First-principles data

According to DFT (r2SCAN), Fe3Ga4 (space group C2/m) has an energy above hull of 0.0 meV/atom, a cohesive energy of 3.73 eV/atom, a states at Fermi level of 0.35 per eV per atom, an unenhanced Sommerfeld coefficient of 5.81 mJ/(mol K²) and a density of 7.73 g/cm³. In the lab, it shows a Sommerfeld coefficient of 25.62 mJ/(mol K²) (at low temperatures, from the heat capacity, on single crystals) and a density of 7.58 g/cm³ (Fe3Ga4 type, monoclinic, direct density measurement).
At the DFT (r2SCAN) level, Nb2BN (space group Cmcm) shows an energy above hull of 33 meV/atom, a cohesive energy of 7.02 eV/atom, a states at Fermi level of 0.26 per eV per atom, an unenhanced Sommerfeld coefficient of 2.40 mJ/(mol K²) and a density of 7.92 g/cm³. Experiment gives it a density of 7.85 g/cm³ (orthorhombic, powder, X-ray density, nitrogen-deficient Nb2BN(1-x), X-ray diffraction).
According to DFT (r2SCAN), Y8NiAg2 (space group C2/m, #12) has an energy above hull of 54 meV/atom, a cohesive energy of 4.08 eV/atom, a states at Fermi level of 0.80 per eV per atom, an unenhanced Sommerfeld coefficient of 20.7 mJ/(mol K²) and a density of 5.49 g/cm³.
At the PET-OMAD-S (machine-learned potential) level, Nb3Mo5 (space group Im-3m, #229) shows a lowest optical phonon at the zone centre (negative if imaginary) of 157.0 cm⁻¹, a mean linear thermal expansion coefficient at 300 K of 5.876 10⁻⁶/K, a mean Grüneisen parameter at 300 K of 1.588, a heat capacity at constant pressure at 300 K of 187.84 J/(mol K) and an entropy at 298.15 K of 236.24 J/(mol K).
According to r2SCAN, quasi-harmonic to first order, at constant pressure, with the electrons' part, if any, antiperovskite Ce3AlN has a heat capacity at constant pressure at 300 K by r2SCAN of 121.5 J/(mol K).
According to DFT (r2SCAN), Mg6RhPt5 (space group Cmmm, #65) has an energy above hull of 8 meV/atom, a cohesive energy of 4.52 eV/atom, a states at Fermi level of 0.23 per eV per atom, an unenhanced Sommerfeld coefficient of 6.4 mJ/(mol K²), a density of 11.09 g/cm³ and a formation energy with spin-orbit coupling of -0.813 eV/atom.
At the PBEsol+DMFT level, the (101) facet of Mg3Rh2Cu (space group P4/mmm, #123) (11.9 Å thick layer) shows an electronic heat capacity coefficient γ of 6.180 mJ/(mol K²).
According to DFT (r2SCAN), Ti2Pd2Au (space group Cmcm, #63) has an energy above hull of 24 meV/atom, a cohesive energy of 4.78 eV/atom, a states at Fermi level of 0.70 per eV per atom, an unenhanced Sommerfeld coefficient of 8.30 mJ/(mol K²), a density of 10.56 g/cm³ and a formation energy with spin-orbit coupling of -0.594 eV/atom.